r2SCAN+rVV10 run on BaPdSe₂ in Cmcm finished: atomic volume = 28.1 Å³ per atom
r2SCAN+rVV10 with HSE06 band edges run on SrF₂(111) on top of CsF(100) finished: hole barrier from the film into the substrate = -0.986 eV, electron barrier from the substrate into the film = 0.739 eV
r²SCAN run on Fe₄GaY in F4̄3m finished: Fe–Fe nearest-neighbor distance = 2.51 Å, first-neighbor distance r(Fe–Ga) = 2.95 Å, first-neighbor distance r(Y–Fe) = 2.95 Å
r2SCAN with HSE06 band edges run on Lu2Ti4O11 in C2/c, interstitial Ti (remark: further charges may be stable) finished: trap level E_t − E_v (4+/3+) = 3.37 eV, trap depth E_c − E_t (4+/3+) = 1.43 eV, trap level E_t − E_v (3+/2+) = 3.61 eV, trap depth E_c − E_t (3+/2+) = 1.20 eV, trap level E_t − E_v (2+/1−) = 4.15 eV, trap depth E_c − E_t (2+/1−) = 0.66 eV
r2SCAN+rVV10 run on Tl3AsBr6 in P21/c finished: Tl 6s orbital occupancy per atom = 1.9, centroid of the occupied Tl 6s PDOS (E_VBM = 0) = -4.02 eV, Tl 6p orbital occupancy per atom = 0.8, As 4s orbital occupancy per atom = 2.0, centroid of the occupied As 4s PDOS (E_VBM = 0) = -10.05 eV, As 4p orbital occupancy per atom = 2.4
r²SCAN run on IrSi₂Zr₂ in P4/mbm finished: bare Drude plasma energy = 2.29 eV, minimum Drude plasma frequency over polarization directions = 1.74 eV, lowest plasmon energy = 19.32 eV, solar-weighted absorptance of an optically thick sample = 51 %, luminous transmittance of a 10 nm thick film = 19 %, width of the hyperbolic frequency range = 0.10 eV
GGA-PBEsol run on AlSeZr₃ in Cmcm finished: density of states N(E) averaged over approximately E_F ± 0.4 eV = 0.609 states/eV per atom, G_H = 52.77 GPa, VRH Young's modulus = 137.0 GPa, ν_H = 0.298, polycrystalline longitudinal elastic wave velocity v_l = 5.515 km s⁻¹, speed of sound (shear waves, polycrystal) = 2.957 km s⁻¹
r²SCAN run on ordered Ga₀.₂₅Al₀.₇₅P in P4̄3m finished: r2SCAN gap without SOC = 1.94 eV
r2SCAN+rVV10 run on Ag₂BaInTe₄ in I4̄2m finished: theoretical E_g^SOC = 0.00 eV
MACE-MPA-0 (machine-learned potential) run on H-type La₂O₇Si₂, +0.8% axial strain in the [010] direction finished: elastic strain energy = 0.384 meV atom⁻¹, σ (uniaxial, tension positive) = 1.118 GPa
r²SCAN run on MoPt2Ge2Si in Pmc21 finished: Mo 4d contribution to N(E_F) in states per eV per Mo atom = 0.48, Pt 5d contribution to N(E_F) in states per eV per Pt atom = 0.14, Ge 4s contribution to N(E_F) in states per eV per Ge atom = 0.041, Ge 4p contribution to N(E_F) in states per eV per Ge atom = 0.13, Si 3p contribution to N(E_F) in states per eV per Si atom = 0.084
GGA-PBEsol run on CaMnSb₂ in P4/nmm finished: electrical resistivity along the a axis at 300 K = 24 uOhm cm, c-axis resistivity at 300 K = 2400 uOhm cm
HSE run on CuAu-I ordered In₀.₅Ga₀.₅As, vacancy–Si defect pair (V_Ga–Si_In), alloy with ordered site occupancy (remark: Si_In–v_Ga can rearrange into a lower defect; v_Ga can rearrange into a lower defect) finished: pairing energy (Fermi level in the middle of the gap, positive means attraction) = 0.64 eV, pairing energy (Fermi level at the conduction band minimum, positive means attraction) = 0.84 eV
r²SCAN run on Th6RuSn2 in P-62m finished: E_f = -0.48 eV/atom
r2SCAN+rVV10 run on C₂HCuN₄O₂ in P2₁2₁2₁ finished: atomic volume = 11.5 Å³ per atom; vs lab value: volume = 12.08 Å³/atom (296 K, diffraction)
HSE run on PrP3O9·3H2O in P-6 (remark: 4f levels left out) finished: theoretical direct gap E_g^dir = 7.64 eV
r²SCAN run on HfPdSn in P6₃mc finished: E_f = -0.67 eV/atom
r²SCAN run on SrCa4P8 in C2/m finished: Pugh's ductility index (B/G) = 1.37, v_l = 6.26 km s⁻¹, transverse wave speed c_T = 3.81 km s⁻¹, average sound velocity = 4.21 km s⁻¹, Debye temperature T_D = 440 K, κ_ph,min = 0.95 W/m·K
r²SCAN run on AgCrS₄Zr in Imma, calculated at 600 K finished: heat-carrier mean free path (median) = 9.8 nm, median heat-carrier speed = 2.3 km s⁻¹, median relaxation time τ of the heat carriers = 4.6 ps
r²SCAN run on Co₂InY₂ in Cmmm finished: slope of ln(magnetic moment) vs. ln(volume) = 0.92, bulk modulus = 75.3 GPa
r2SCAN+rVV10 run on As₂Ba₅ in C2/c finished: Ba 5d contribution to N(E_F) in states per eV per Ba atom = 0.56, As 4s contribution to N(E_F) in states per eV per As atom = 0.012, As 4p contribution to N(E_F) in states per eV per As atom = 0.074
r2SCAN+U run on Ba₂NiO₆Pt in Pmn2₁ finished: shear modulus = 37 GPa, Young's modulus = 96 GPa
r²SCAN run on Sr3Co4Ge4 in I-43m finished: size of the Co NMR quadrupolar coupling C_Q = 21.1 MHz, highest zero-field quadrupole resonance frequency of the Co nuclei = 4.52 MHz, V_zz at the Ge nucleus = -9.18 ×10²¹ V/m², (V_xx − V_yy)/V_zz at the Ge site = 0.00, size of the Ge NMR quadrupolar coupling C_Q = 43.5 MHz, highest zero-field quadrupole resonance frequency of the Ge nuclei = 7.25 MHz
HSE run on Ni3Ga2Al in P4/mmm, (110) surface, 4.0 Å film (remark: doubtful) finished: density of states N(E) averaged over approximately E_F ± 0.2 eV = 0.408 states/eV per atom
r2SCAN+rVV10 run on Ta₃N₅(110) covered by Cd(0001) finished: film–substrate separation = 2.29 Å
r²SCAN run on NiPt₅Zn₆ in P2/m finished: plasma frequency = 6.73 eV, rms Fermi velocity ⟨v_F²⟩^(1/2) = 10.0 ×10⁵ m/s, product of electrical resistivity ρ and carrier mean free path λ = 11.7 ×10⁻¹⁶ Ω m², smallest intraband plasma frequency = 5.98 eV, ħω_p (max) = 7.98 eV, resistivity–mean free path product along the best axis = 8.59 ×10⁻¹⁶ Ω m²
r²SCAN run on LiCu3ZrS4 in P-43m finished: DOS effective mass m_d* of the conduction band = 2.1 m0, N_C (300 K) = 7.5e+19 cm⁻³, CB1–CB2 separation = 0.21 eV, effective mass of holes = 1.4 m0, density-of-states mass m_d* for holes = 5.1 m0, valence band effective density of states N_v at 300 K = 2.8e+20 cm⁻³
r²SCAN run on ordered RhPdSb₀.₅As₀.₅ in P4mm finished: first-neighbor distance r(Rh–As) = 2.44 Å, first-neighbor distance r(Pd–As) = 2.45 Å, first-neighbor distance r(Pd–Sb) = 2.54 Å
r2SCAN+rVV10 run on AlBiCdMgTe₂ in Imm2 finished: shear modulus = 15 GPa, Young's modulus = 41 GPa
r²SCAN run on Au₂GaSnSr in P4/nmm finished: plasma frequency = 5.24 eV, rms Fermi velocity ⟨v_F²⟩^(1/2) = 7.60 ×10⁵ m/s, product of electrical resistivity ρ and carrier mean free path λ = 14.6 ×10⁻¹⁶ Ω m², smallest intraband plasma frequency = 2.88 eV, ħω_p (max) = 6.08 eV, resistivity–mean free path product along the best axis = 10.7 ×10⁻¹⁶ Ω m²
r²SCAN run on Al₆Ga₂Ni in Immm finished: Fermi-level density of states = 0.24 per eV per atom
GGA-PBEsol run on Ga₂InZr₂ in P4/mbm finished: E_f = -0.55 eV/atom